Computed values

Al₂BiSb in I-42d, free carriers (electrons)
functional: HSE06 + SOC
peak τ-scaled power factor σS²/τ at 300 K under the constraint abs(S) ≥ 100 μV K⁻¹: 15 ×10¹⁰ W/(m K² s)

Tb₃Pt₂Ga₉ in Immm
functional: r2SCAN meta-GGA
C11: 180 GPa
C12: 60.4 GPa
C13: 65.8 GPa
C22: 147 GPa
C23: 62.5 GPa
C33: 205 GPa

LaPt₄Ag in F-43m, Au dopant on an Ag site (Au_{Ag}), on 1 of 4 sublattice sites
functional: r²SCAN-L
ΔE_sub: -0.06 eV

LaCo₄P₁₂ in Im-3
functional: r2SCAN meta-GGA
imaginary dielectric function ε2 (interband only) at 0.5 eV: 70
imaginary dielectric function ε2 (interband only) at 0.75 eV: 34
imaginary dielectric function ε2 (interband only) at 1 eV: 9.5
imaginary dielectric function ε2 (interband only) at 1.25 eV: 8.0
imaginary dielectric function ε2 (interband only) at 1.5 eV: 5.6
imaginary dielectric function ε2 (interband only) at 2 eV: 7.2

BeB₂C₄ in Cm
functional: r2SCAN meta-GGA
volume: 8.1 A^3/atom

WO₃ in P-42₁m, free carriers (electrons)
functional: HSE06 + SOC
(S²σ/τ)_max at T = 300 K: 13 ×10¹⁰ W/(m K² s)
(S²σ/τ)_max at T = 600 K: 28 ×10¹⁰ W/(m K² s)
(S²σ/τ)_max at T = 900 K: 42 ×10¹⁰ W/(m K² s)

PbTa₄O₁₁ in R32
functional: r2SCAN meta-GGA
rms displacement of Pb along c at 298 K: 0.101 Å
r.m.s. amplitude of thermal vibration of Pb transverse to the c-axis at T = 298 K: 0.105 Å
rms displacement of Ta along c at 298 K: 0.058 Å
r.m.s. amplitude of thermal vibration of Ta transverse to the c-axis at T = 298 K: 0.071 Å
rms displacement of O along c at 298 K: 0.079 Å
r.m.s. amplitude of thermal vibration of O transverse to the c-axis at T = 298 K: 0.087 Å

C₁₆H₁₂CoN₆S₂ in C2/c
functional: r²SCAN+rVV10
size of the S NMR quadrupolar coupling CQ: 35.5 MHz
highest S NQR frequency: 17.8 MHz

HfCoIn in P-62m
functional: r2SCAN meta-GGA
N(EF) including spin-orbit coupling: 0.69 per eV per atom

CaLa2YTe4 in P2/m
functional: r²SCAN+rVV10
reflectance at a wavelength of 450 nm: 17 %
reflectance at a wavelength of 550 nm: 11 %
reflectance at a wavelength of 633 nm: 21 %
reflectance at a wavelength of 650 nm: 23 %

Zn₂InPS₂ in Imm2, temperature: 300
functional: r²SCAN+rVV10
r2SCAN BTE lattice thermal conductivity along c at 300 K: 20.56 W/(m K)

HfTa₂Fe₃ in P4/mmm
functional: r2SCAN meta-GGA
log-log slope of magnetic moment versus volume: 2.02
modulus of hydrostatic compression: 188 GPa

rhombohedral LiTaO₃ in R3c, C interstitial migration, q=+4
functional: HSE06 hybrid DFT
remark: In r2SCAN a form with the displaced host atom further from the guest, or the host further rearranged, lies up to 0.2 eV below the lowest compact form
migration barrier in all three dimensions: 1.67 eV

Ag₃CuIn₂ in Pm, +0.75% shear deformation between [001] and [010]
functional: HSE06 hybrid DFT
computed energy band gap: 0.00 eV

orthorhombic AgAlO₂
functional: HSE06 hybrid DFT
volume: 12.8 A^3/atom
measured: volume = 12.73 Å³/atom (diffraction)

CaFeScO₄ in Pnma
functional: r²SCAN+U
enthalpy of formation: -2.96 eV atom⁻¹

Sr₂LaPt₄Sn₃ in P-4m2
functional: r2SCAN meta-GGA
N(EF) including spin-orbit coupling: 0.45 per eV per atom

Sn5SSeTe3 in Cm
functional: r2SCAN meta-GGA
lowest ω_opt(Γ) (< 0 if imaginary): 33.65 1/cm

crystalline NiRu/a-HfO₂ interface, interfacial oxygen 7 nm⁻²
functional: r2SCAN meta-GGA
remark: a learned potential made the glass; this method failed its lab check
effective workfunction Φ_eff: 5.503 eV

CdSiO₃ in R-3c
functional: HSE06 hybrid DFT
volume: 9.2 A^3/atom
measured: CdSiO3 (P21/c): volume = 12.62 Å³/atom (293 K, diffraction)

PbGa₂UI₈ in P2/m
functional: r²SCAN+U
number of electrons in occupied 6s states per Pb atom: 2.0
mean energy of the filled lead 6s states measured from the valence band edge: -7.57 eV
number of electrons in occupied 6p states per Pb atom: 1.6
number of electrons in occupied 4s states per Ga atom: 1.9
mean energy of the filled gallium 4s states measured from the valence band edge: -3.50 eV
number of electrons in occupied 4p states per Ga atom: 1.1

U3Ni4Si4 in Immm, (001) surface, ending in U over Si
functional: r2SCAN meta-GGA
WF: 2.53 eV

HAsO₂ in Pna2₁
functional: r²SCAN+rVV10
principal EFG component Vzz at the H site: 3.02 ×10²¹ V/m²
hydrogen electric field gradient (EFG) asymmetry parameter: 0.12
size of the H NMR quadrupolar coupling CQ: 0.209 MHz
highest H NQR frequency: 0.163 MHz
principal EFG component Vzz at the As site: -28.8 ×10²¹ V/m²
arsenic electric field gradient (EFG) asymmetry parameter: 0.23

Y3Zr2Zn3 in Immm
functional: r2SCAN meta-GGA
mean atoms-in-molecules (AIM) basin volume for Y: 17.6 Å3
mean atoms-in-molecules (AIM) basin volume for Zr: 25.1 Å3
mean atoms-in-molecules (AIM) basin volume for Zn: 26.3 Å3